DFT results

At the r2SCAN+rVV10 level, cubic antiperovskite Sr3GeO in Pm-3m shows a mean Bader charge (Sr) of 1.34 e, a mean Bader charge (Ge) of -2.46 e and a mean Bader charge (O) of -1.55 e.
At the N12 level, CoSnSi in F-43m shows a lowest optical phonon at the zone centre (negative if imaginary) of 234.6 cm⁻¹.
According to r2SCAN shifted to the HSE06 gap with spin–orbit coupling, YBi$_3$Se$_6$ in P2$_1$/m has a calculated onset above band gap of 0.26 eV, an onset of direct absorption at 10 per μm of 1.60 eV, a direct absorption at 589 nm of 25 per μm and an efficiency of an ideal solar cell 0.5 μm thick by direct absorption of 19.8 %.
At the revPBE level, CrP$_4$ in C2/c shows a spin moment of Cr of 0.27 μB.
According to r2SCAN meta-GGA, KIrTeO6 in Imma has a field gradient Vzz (K) of 0.37 ×10²¹ V/m², a field gradient's asymmetry (K) of 0.01, a quadrupole coupling size (K) of 0.545 MHz, a highest NQR line (K) of 0.272 MHz, a field gradient Vzz (Te) of 12.0 ×10²¹ V/m² and a field gradient's asymmetry (Te) of 0.46.
At the r2SCAN meta-GGA level, Al$_3$SbAs$_2$ in P-3m1 (P3m1 ordering, 33% unlike pairs) shows a density of 4.891 g/cm³, a mean distance to the nearest neighbour of 2.645 Å, a lattice constant a of 3.761 Å and a lattice constant c of 19.55 Å.
At the r2SCAN+rVV10 with HSE06 band edges level, In on Cd's site in Ag2CdSiSe4 in I-42m (in the growth that favours it most) (remark: further charges may be stable) shows a formation energy with Fermi level at valence band top (charge +1) of -0.31 eV and a formation energy with Fermi level at valence band top (charge -1) of 2.28 eV.
At the r2SCAN meta-GGA level, SrMn$_2$As$_2$ in I4/mmm shows a field gradient Vzz (Sr) of -0.63 ×10²¹ V/m², a field gradient's asymmetry (Sr) of 0.00, a quadrupole coupling size (Sr) of 4.66 MHz, a highest NQR line (Sr) of 0.777 MHz, a field gradient Vzz (Mn) of 2.38 ×10²¹ V/m² and a field gradient's asymmetry (Mn) of 0.00.
At the r2SCAN meta-GGA level, Sc$_3$Mn$_{18}$Sn$_{19}$ in C2/m shows a volume of 19.2 Å³ per atom.
At the r2SCAN meta-GGA level, CsH6MnRb2 in Fm-3m shows a magnetisation of 0.13 T.
At the r2SCAN meta-GGA level, SrLaO$_2$(O$_2$) in Cm (remark: the magnetic order is undecided) shows a magnetic moment of 0.17 μB per atom.
According to r2SCAN+rVV10, NaSbI$_4$ in C2/m has a volume of 38.7 Å³ per atom.
At the r2SCAN meta-GGA level, Pd$_7$AuGa$_2$ in I4/mmm shows a unscreened plasma energy of free electrons of 5.24 eV, a least unscreened plasma energy over polarisations of 4.48 eV, a plasmonic quality −ε1/ε2 at 633 nm of 0.30, a sunlight absorbed by an opaque piece of 38 %, a daylight through a 10 nm film of 28 % and a width of hyperbolic range of 0.00 eV.
According to r2SCAN+U, Na$_2$CdFeCl$_6$ in P1 has an energy above hull of 29 meV/atom and a density of 3.05 g/cm³.
At the r2SCAN+U level, Sr2GaMoO6 in P21/c shows a mean spins with what they induce (Mo) of 1 μB.
At the r2SCAN+D3(BJ) level, C$_6$H$_8$N$_2$O$_2$ in P2$_1$/c (at 4 gigapascals) shows a volume of 7.2 Å³ per atom. Experimentally, C6H8N2O2 (P21/c) at ambient pressure has a volume of 8.64 Å³/atom (173 K, diffraction).
According to r2SCAN meta-GGA, the 119Sn Mössbauer spectrum of BaZn$_2$AlSn in I4mm has an isomer shift against CaSnO3 or SnO2 (Sn) of 1.93 mm/s, a quadrupole splitting (Sn) of -0.22 mm/s, a field gradient Vzz (Sn) of 2.60 ×10²¹ V/m² and a field gradient's asymmetry (Sn) of 0.00.
At the r2SCAN and PBEsol+U level, Cu$_4$FeGe$_2$S$_7$ in C2 shows a highest polar longitudinal frequency of 394 cm-1.
According to r2SCAN+rVV10, RbTlSnCl$_4$ in I4mm has an energy above hull of 91 meV/atom, a cohesive energy of 3.16 eV/atom, a density of 3.81 g/cm³ and a formation energy with spin-orbit coupling of -1.433 eV/atom.
At the r2SCAN+rVV10 level, RbAu$_3$S$_2$ in P-3m1 shows a bulk modulus of 20 GPa.
At the r2SCAN meta-GGA level, Na$_2$MgF$_4$ in Pbam shows an electrons per atom (filled shells, F 2p) of 5.8 and a band centre from the valence band top (filled shells, F 2p) of -1.03 eV.
At the r2SCAN meta-GGA level, the 119Sn Mössbauer spectrum of Na$_3$Sc$_3$SnO$_8$ in R-3m shows an isomer shift against CaSnO3 or SnO2 (Sn) of 0.21 mm/s, a quadrupole splitting (Sn) of -0.42 mm/s, a field gradient Vzz (Sn) of 5.05 ×10²¹ V/m² and a field gradient's asymmetry (Sn) of 0.00.
At the MACE-MPA-0+D3(BJ) (machine-learned potential) level, a sheet of LiTlCl4 in C2/m (1 layer) shows a cleavage energy of 0.19 J/m².
According to r2SCAN meta-GGA, MnAlSi in Pnma (300 K) has a lattice thermal conductivity of 23 W/(m K), an isotopically pure lattice thermal conductivity of 23 W/(m K), a lattice thermal conductivity in 100 nm grains of 16 W/(m K), a lattice thermal diffusivity of 7.9 mm²/s, an isochoric heat capacity of 2.87 MJ/(m³ K) and a heat capacity weighted anharmonic linewidth percent of frequency of 0.56.